Calculated properties

Crystal	Symmetry	Theory	Result	experiment
monoclinic CrAgSrF6	P2_1/c	HSE06	sizes of the largest moments within atomic spheres (Cr) 2.41 μB	-
CsNaTcO4	I-4	HSE06	sizes of the largest moments within atomic spheres (Tc) 0.41 μB	-
monoclinic MnCdRbCl5	C2/c	HSE06	sizes of the largest moments within atomic spheres (Mn) 4.34 μB	-
tetragonal MnCsF4	P4/n	HSE06	sizes of the largest moments within atomic spheres (Mn) 3.28 μB	ordered moment = 4 μB (for Mn, 2.2 K, neutron powder diffraction)
hexagonal V3CoS8	P6_3mc	HSE06	sizes of the largest moments within atomic spheres (V) 1.01 μB; sizes of the largest moments within atomic spheres (Co) 0.20 μB; sizes of the largest moments within atomic spheres (S) 0.17 μB	-
monoclinic Mn2CuLiO6	Cm	HSE06	sizes of the largest moments within atomic spheres (Mn) 2.58 μB	-
orthorhombic NiSeCl	Pmmn	HSE06	sizes of the largest moments within atomic spheres (Ni) 0.94 μB	-
trigonal TaMgTeO6	P-31c	HSE06	sizes of the largest moments within atomic spheres (Te) 0.14 μB	-
monoclinic V2LiO2F3	Cc	HSE06	sizes of the largest moments within atomic spheres (V) 1.53 μB	-
tetragonal CaCoCmO4	I4mm	HSE06	sizes of the largest moments within atomic spheres (Cm) 6.35 μB	-
orthorhombic MnO5S	Pnma	HSE06	sizes of the largest moments within atomic spheres (Mn) 2.29 μB	-
triclinic IrBaO5	P-1	HSE06	sizes of the largest moments within atomic spheres (O) 0.46 μB; sizes of the largest moments within atomic spheres (Ir) 0.30 μB	-
triclinic Cr2NiCsO8	P-1	HSE06	sizes of the largest moments within atomic spheres (Ni) 0.93 μB	-
triclinic Co3Cu5Sr5Ba3O24	P1	HSE06	sizes of the largest moments within atomic spheres (Co) 2.76 μB; sizes of the largest moments within atomic spheres (Cu) 0.78 μB; sizes of the largest moments within atomic spheres (O) 0.65 μB	-
monoclinic Ni5Te4O12Br2	C2/c	HSE06	sizes of the largest moments within atomic spheres (Ni) 1.71 μB	-
SrLa3Cu4O10	Pm	HSE06	sizes of the largest moments within atomic spheres (Cu) 0.63 μB	-
triclinic Fe2Ti3WP6O24	P1	HSE06	sizes of the largest moments within atomic spheres (Fe) 3.57 μB; sizes of the largest moments within atomic spheres (W) 1.38 μB; sizes of the largest moments within atomic spheres (Ti) 0.69 μB	-
triclinic In2MnMgBr6	P-1	HSE06	sizes of the largest moments within atomic spheres (Mn) 4.54 μB	-
cubic Th6BCl15	Im-3m	HSE06	sizes of the largest moments within atomic spheres (B) 0.10 μB	-
rhombohedral RuLa7Br12	R-3	HSE06	sizes of the largest moments within atomic spheres (Ru) 0.29 μB; sizes of the largest moments within atomic spheres (La) 0.11 μB	-
orthorhombic TaTi4Ba5O15	Cmmm	HSE06	sizes of the largest moments within atomic spheres (Ti) 0.27 μB	-